{"formula": "YMg7Zr2", "sg": "P-6m2, no. 187", "xc": "r2SCAN", "frequency of the highest optical mode at q = 0 neglecting LO–TO splitting [cm⁻¹]": 267, "wavenumber of the softest optical phonon [cm⁻¹]": 30, "vibrational frequency of yttrium moving in phase with its own copies [cm⁻¹]": 68}
{"formula": "otavite (CdCO3)", "xc": "r2SCAN+rVV10", "frequency of the highest optical mode at q = 0 neglecting LO–TO splitting [cm⁻¹]": 1408, "dominant Raman peak position (120–400 cm⁻¹ window) [cm⁻¹]": 278, "dS/dΩ of the strongest Raman line within 120–400 cm⁻¹ [10⁻⁹ per cm and steradian]": 65.6, "Raman area ratio A_peak/A_total (strongest peak within 120–400 cm⁻¹ over full spectrum) [%]": 42, "Raman efficiency summed over all non-longitudinal modes between 120 and 400 cm⁻¹ [10⁻⁹ per cm and steradian]": 81.2, "experiment": "highest zone-centre phonon = 1393 cm⁻¹ (powder, Raman at ambient conditions)"}
{"formula": "CaCu3Sn4O12", "sg": "Im-3, no. 204", "xc": "r2SCAN+U", "frequency of the highest optical mode at q = 0 neglecting LO–TO splitting [cm⁻¹]": 696, "fraction of the total IR intensity in the strongest line [%]": 27, "band strength A of the most intense infrared absorption [km/mol per formula unit]": 3697, "volume-normalized sum of all IR mode intensities [km/mol per Å³]": 60.08, "frequency of the most intense IR-active mode [cm⁻¹]": 500}
{"formula": "KAg2AsO4", "sg": "I-42m", "xc": "r2SCAN+rVV10", "frequency of the highest optical mode at q = 0 neglecting LO–TO splitting [cm⁻¹]": 770}